DFT results

[HSE06 hybrid DFT] calcium lanthanum phosphide Ca₃LaP₃ [P2₁3]: calculated min. direct gap = 1.89 eV, calculated energy gap including spin-orbit interaction = 1.87 eV
[HSE06 hybrid DFT] radium strontium chloride RaSr₃Cl₈ [I4/mmm]: calculated min. direct gap = 6.50 eV, calculated energy gap including spin-orbit interaction = 6.50 eV, calculated smallest direct gap including spin–orbit coupling (SOC) = 6.50 eV
[r2SCAN meta-GGA] wurtzite magnesium selenide [P6₃mc]: calculated min. direct gap = 3.35 eV [expt.: MgSe (zinc blende, F-43m): band gap = 4.05 eV (300 K)]
[HSE06 hybrid DFT] TlCuFe2Se2S2 [I-4m2]: calculated min. direct gap = 1.63 eV, calculated energy gap including spin-orbit interaction = 1.33 eV
[HSE06 hybrid DFT] potassium ytterbium bismuth arsenide K₂Yb₂BiAs [P4mm]: calculated min. direct gap = 1.36 eV, calculated energy gap including spin-orbit interaction = 0.87 eV, calculated smallest direct gap including spin–orbit coupling (SOC) = 0.90 eV
[r2SCAN meta-GGA] TlC₄O₂F₂ [P1̄]: calculated min. direct gap = 3.36 eV, calculated energy gap including spin-orbit interaction = 3.10 eV
[HSE06 hybrid DFT] Ba3UZr2O9 [P-3m1]: calculated min. direct gap = 1.78 eV
[HSE06 hybrid DFT] ilmenite-type ZnTiO3 [R-3]: calculated min. direct gap = 4.88 eV, ρ = 5.19 g/cc, energy relative to competing phases = 25 meV atom⁻¹ [expt.: band gap = 3.06 eV, density = 5.16 g/cm³]
[HSE06 hybrid DFT] (NH₄)₂Co(H₂P₂O₇)₂·2H₂O [P1̄]: calculated min. direct gap = 5.13 eV
[r2SCAN+rVV10] cesium rubidium calcium bromide CsRb₂CaBr₅ [Immm]: calculated min. direct gap = 4.53 eV
[r2SCAN+rVV10] Tl2Cu2Hf3Se8 [C2/m]: calculated min. direct gap = 0.88 eV, calculated energy gap including spin-orbit interaction = 0.75 eV
[r2SCAN meta-GGA] baddeleyite-type tantalum oxide nitride: calculated min. direct gap = 2.58 eV, calculated energy gap including spin-orbit interaction = 2.34 eV [expt.: smallest direct gap = 2.67 eV (powder, optical), band gap = 2.5 eV]
[HSE06 hybrid DFT] glaserite-type K₃YV₂O₈: calculated min. direct gap = 5.10 eV, calculated energy gap including spin-orbit interaction = 4.97 eV
[HSE06 hybrid DFT] barium tantalum oxide BaTa₆O₁₆ [Amm2]: calculated min. direct gap = 4.49 eV, calculated energy gap including spin-orbit interaction = 3.75 eV, ρ = 8.17 g/cc, energy relative to competing phases = 7 meV atom⁻¹
[HSE06 hybrid DFT] NaSCN·2H₂O [P1̄]: calculated min. direct gap = 5.80 eV, calculated energy gap including spin-orbit interaction = 5.64 eV
[HSE06 hybrid DFT] Ag₂MgGeSe₄ [I4̄]: calculated min. direct gap = 1.60 eV, ρ = 5.01 g/cc, energy relative to competing phases = -5 meV atom⁻¹
[HSE06 hybrid DFT] La3GaSe6 [Cmc21]: calculated min. direct gap = 2.53 eV
[HSE06+D3] iron tin selenide FeSnSe₃ [C222]: calculated min. direct gap = 1.96 eV, ρ = 5.29 g/cc
[HSE06 hybrid DFT] Zn₃Sn₂Ge₅P₆ [I4̄3m]: calculated min. direct gap = 1.51 eV
[HSE06 hybrid DFT] Ba4Mo3O10 [P21]: calculated min. direct gap = 1.28 eV, ρ = 6.36 g/cc, energy relative to competing phases = 41 meV atom⁻¹
[HSE06 hybrid DFT] C₂₀H₁₂FeN₈Pt [P1̄]: calculated min. direct gap = 2.84 eV, calculated energy gap including spin-orbit interaction = 2.79 eV, calculated smallest direct gap including spin–orbit coupling (SOC) = 2.79 eV
[HSE06 hybrid DFT] strontium magnesium tantalate (Sr₃MgTa₂O₉) [P2₁/c]: calculated min. direct gap = 5.24 eV
[HSE06 hybrid DFT] SmHO [F4̄3m] (remark: 4f levels left out): calculated min. direct gap = 5.07 eV
[r2SCAN+rVV10] Ba₂Mg₂Bi₃ intermetallic [C2/m]: calculated min. direct gap = 0.35 eV, calculated energy gap including spin-orbit interaction = 0.06 eV
[HSE06 hybrid DFT] yttrium indium oxide Y₃In₅O₁₂ [Ia3̄d]: calculated min. direct gap = 3.46 eV
[HSE06 hybrid DFT] ZnTi₂(PO₄)₃ [R3̄c]: calculated min. direct gap = 0.47 eV
[r2SCAN meta-GGA] Sc₃B₅O₁₂ [Pmna]: calculated min. direct gap = 4.66 eV
[HSE06 hybrid DFT] Tl₂TiTeO₆ [R3]: calculated min. direct gap = 2.08 eV, calculated energy gap including spin-orbit interaction = 2.05 eV, calculated smallest direct gap including spin–orbit coupling (SOC) = 2.05 eV
[r2SCAN+rVV10] thallium strontium indium bromide TlSrIn₂Br₅ [Cmc2₁]: calculated min. direct gap = 2.59 eV, calculated energy gap including spin-orbit interaction = 2.14 eV
[HSE06 hybrid DFT] cubic zinc dioxide: calculated min. direct gap = 4.60 eV
[HSE06 hybrid DFT] kukharenkoite Ba₂Ce(CO₃)₃F: calculated min. direct gap = 4.75 eV
[HSE06 hybrid DFT] cristobalite-type boron orthophosphate: calculated min. direct gap = 9.62 eV